With r2SCAN+rVV10, we obtain for the (011) surface of Cl2Eu (space group Pnma) (terminated by Cl over Cl and Eu, from the bulk band edges) a surface IP of 3.78 eV. Calculations on Tl2PdF3Br (space group Amm2) with PBEsol yield a conduction-band effective mass of 0.84 m_0. Calculations on HfNb2S9 (space group P21/m) with vdW-DF-cx yield a total magnetic moment per atom of 0.00 μB/atom. Calculations on n-type carriers in AsF6Rb (space group R-3) with HSE06 + SOC yield a Seebeck coefficient S at T = 300 K and doping concentration 1e+18 cm⁻³ of -464 uV/K, a Seebeck coefficient S at T = 300 K and doping concentration 1e+19 cm⁻³ of -270 uV/K, a Seebeck coefficient S at T = 300 K and doping concentration 1e+20 cm⁻³ of -104 uV/K and a Seebeck coefficient S at T = 300 K and doping concentration 1e+21 cm⁻³ of -25 uV/K. Calculations on SrWO4(001)/GaAs(100) with r2SCAN+rVV10 yield a work of separation of 0.821 J/m², a shortest interatomic distance across the interface of 2.08 Å and an interface dipole of -0.967 eV. Calculations on the (10-11) surface of CsI3Ni (space group P6_3/mmc) (terminated by half a plane of I over CsI, from the bulk band edges) with HSE06 yield a surface IP of 6.38 eV. Calculations on In7Te10 (space group R32) with HSE06 yield a calculated lowest direct bandgap of 1.777 eV. With PBEsol, we obtain for CoGeZr (space group Pnma) a volume of 15.0 Å³/atom. Calculations on Cu2GeSTe3Zn (space group Cm) with HSE06 + SOC yield a σ_3/τ (undoped, 300 K) of 0.00022 ×10¹⁸ per Ω m s, a σ_3/τ (undoped, 600 K) of 0.034 ×10¹⁸ per Ω m s and a σ_3/τ (undoped, 900 K) of 0.27 ×10¹⁸ per Ω m s. Calculations on CaYbAgSi3 (space group Fmmm) with r²SCAN yield an orbital-resolved DOS at E_F for Ca 3d (eV⁻¹ per Ca atom) of 0.29, an orbital-resolved DOS at E_F for Yb 5d (eV⁻¹ per Yb atom) of 0.31, an orbital-resolved DOS at E_F for Yb 4f (eV⁻¹ per Yb atom) of 0.81, an orbital-resolved DOS at E_F for Ag 4d (eV⁻¹ per Ag atom) of 0.029 and an orbital-resolved DOS at E_F for Si 3p (eV⁻¹ per Si atom) of 0.15. Calculations on Ge2Se3Sn4Te3 (space group P2/m) (+1% biaxial strain in the (001) plane) with r²SCAN yield a total energy per atom referenced to zero strain of 1.223 meV/atom and a ⟨σ_∥⟩ (tension positive) of 0.768 GPa. With r²SCAN, we obtain for PdPt8 (space group I4/mmm) a nearest-neighbour bond length d(Pd–Pt) of 2.78 Å and a Pt–Pt nearest-neighbor distance of 2.78 Å. Calculations on ordered Mg0.8Zn0.2In (space group P-1) with PET-OMat-S (machine-learned potential) yield a ΔE_f of -0.06 eV atom⁻¹. With r²SCAN, we obtain for La3Mg2Zn (space group P4/mmm) an average Bader volume per La atom of 30.2 Å³, an average Bader volume per Mg atom of 29.5 Å³ and an average Bader volume per Zn atom of 28.7 Å³. In the lab, PbSO4 (Pnma) shows a formation enthalpy of -219.9 kcal/mol, or -1.589 eV/atom (BaSO4 type, 298 K). Calculations on anglesite (PbSO4) (space group Pnma) with PET-OMATPES (a learned potential that was trained on r2SCAN), at its own relaxed structure and not DFT's yield a ΔE_f of -1.58 eV atom⁻¹. With r²SCAN, we obtain for Na5AgO4 (space group C2/m) an average Bader volume per Na atom of 9.4 Å³, an average Bader volume per Ag atom of 23.6 Å³ and an average Bader volume per O atom of 18.8 Å³. Calculations on InAlTe2 (space group Cm) with HSE06 yield a ΔE_f of -0.46 eV atom⁻¹. Calculations on In2O5Ru (space group P1) with r²SCAN yield a volume of 12.2 Å³/atom. With r2SCAN+SOC, we obtain for Al4Ca5Sn (space group P4/mmm) a near-Fermi-level density of states (DOS, window half-width ≈ 0.2 eV) of 0.407 states/eV per atom. Calculations on the v(O) defect in K4Na2O15Si6 (space group C2/c) (site 8f at 0.14 0.11 0.62, in the growth that favours it most) with r2SCAN with HSE06 band edges (remark: further charges may be stable) yield a ΔH_f (E_F = E_VBM + E_g/2) of 0.56 eV. With PBEsol, we obtain for CaO4Os (space group I4_1/a) a total magnetic moment per atom of 0.00 μB/atom. With r²SCAN, we obtain for CeHgO3Rb (space group Cm) a total magnetic moment per atom of 0.00 μB/atom. With r²SCAN, we obtain for Y3FeGe3 (space group C2/m) a V_zz at the Fe nucleus of -2.92 ×10²¹ V/m² and a quadrupole asymmetry parameter for iron of 0.57. With PBEsol, we obtain for AsGaS4 (space group I-4) a bulk modulus of 20 GPa. With r²SCAN, we obtain for YCuSe2 (space group C2/m) a C44 of 24.7 GPa, a C55 of 24.6 GPa, a C66 of 33.7 GPa, a C15 of 8.6 GPa, a C25 of -1.6 GPa and a C35 of -2.6 GPa. Calculations on ordered PbS0.25Se0.25Te0.5 (space group P3m1) (on the lattice of Hg4SSeTe2) with SevenNet-l3i5 (machine-learned potential) yield a lowest ω_opt(Γ) (< 0 if imaginary) of -30.98 cm-1. As measured, unstrained Ba2YNbO6 (Fm-3m) has a = 8.432 Å (diffraction). As measured, unstrained Ba2YNbO6 (Fm-3m) has a density of 6.11 g/cm³. With PBEsol, we obtain for Ba2YNbO6 (space group Fm-3m) (+0.5% uniaxial strain along [111]) a cell parameter a of 8.412 Å, a calculated density of 6.166 g/cm^3, an avg. NN distance r_NN of 2.207 Å, a shortest bond length from O to its first coordination sphere of 1.988 Å, a longest center-to-vertex distance in the O coordination polyhedron of 2.217 Å and an average strain perpendicular to the loading direction of -0.153 %. Calculations on the (100) surface of Rb5Cl4I (space group C2/m) (20.5 Å film) with HSE06 yield a calculated lowest direct bandgap of 4.008 eV. With PBEsol, we obtain for Hf5Zr3O4 (space group Cm) a calculated bandgap of 0.00 eV. With r2SCAN+rVV10, we obtain for Mo(110)/SiS2(010) a shortest interatomic distance across the interface of 2.43 Å and an interface dipole of 0.232 eV. Calculations on CsGdSTe (space group P-6m2) with r2SCAN+rVV10 yield a m*_DOS (electrons) of 1.1 m_0, an effective DOS N_c (T = 300 K) of 2.8e+19 cm⁻³, an energy separation to the next conduction band of the same spin of 0.00 eV, a m_h of 0.91 m_0, a valence band DOS mass of 3.1 m_0 and a valence-band effective DOS at 300 K of 1.4e+20 cm⁻³. Calculations on the K(Ba) defect in Ba2O3Sr (space group Immm) with r2SCAN with HSE06 band edges (remark: further charges may be stable) yield a zero-phonon line (ZPL) for electron capture at q = 0 of 3.13 eV, a d_FC (electron capture, initial charge state 0) of 0.79 eV, a ⟨ħω⟩ (e⁻ capture, initial q = 0) of 33 meV, a lower bound to the Huang-Rhys S factor for electron capture at a centre in charge state 0 of 24.2, a classical nonradiative multiphonon (NMP) barrier for electron capture in charge state 0 of 1.73 eV and a peak emission energy E_em for electron capture at charge 0 (if radiative) of 2.34 eV.